Calculated properties

Formula & Symmetry & System & observed & Functional & V/N [Å³ per atom] \\
\hline
AgMg2Sn2 & Cmmm, No. 65 & - & - & r2SCAN & 22.3 \\
CoSi2Ta2 & C2/m, No. 12 & - & - & PBEsol & 13.8 \\
CN3Zr4 & Pmmm, No. 47 & - & - & HISS & 12.1 \\
MoOBr2I2 & C2/m & - & - & LDA & 25.8 \\
Hf6Zr2Fe & P-62m & - & - & r2SCAN & 21.3 \\
Au2Hf & I4/mmm, No. 139 & under 6 GPa & - & WC & 17.6 \\
BiMg2Pd3 & C2/m, No. 12 & - & - & PBEsol & 17.2 \\
Ge4O7 & P21/c, No. 14 & - & - & r2SCAN & 10.5 \\
Br6MoV & R-3, No. 148 & - & - & PBEsol & 24.9 \\
GeNaNd3S7 & P63, No. 173 & - & - & r2SCAN & 22.3 \\
Li2NpTe3 & C2/m, No. 12 & - & - & r2SCAN+rVV10 & 28.0 \\
F5N2P & P1, No. 1 & - & - & rVV10 & 15.9 \\
IrSbTa5V & Pmm2, No. 25 & - & - & r2SCAN+rVV10 & 17.0 \\
BaO8Sc4Sr & F-43m, No. 216 & - & - & PBEsol & 14.4 \\
Ge3NbTi4 & I4/mcm, No. 140 & - & - & PET-MAD-S 1.6 (machine-learned potential) & 16.2 \\
C5H3ClN2O2 & P1, No. 1 & under 2 GPa & C5H3ClN2O2 (P1) at ambient pressure: volume = 11.50 Å³/atom (100 K, diffraction) & vdW-DF3-opt1 & 9.9 \\
Ag2S4W & I-42m, No. 121 & - & - & optB88-vdW & 24.5 \\
As3In4P & Pmm2, No. 25 & - & - & HSE06 & 27.7 \\
Mg2Zn2S3Te & Cmmm & - & - & AM05 & 19.0 \\
Tl2In3Re5O20 & C2/c & - & - & r2SCAN & 17.9 \\
CGeSiSn & Cc, No. 9 & under 10 GPa & - & LDA & 16.1 \\
F6NiRbRh & P312, No. 149 & - & - & r2SCAN+U & 16.6 \\
La4NAsSb2 & P2/m & - & - & PET-OMAD-S (machine-learned potential) & 28.4 \\
Hg3Zn5S6Te2 & P3m1 & +1% uniaxial strain along [0001] & - & r2SCAN & 24.2 \\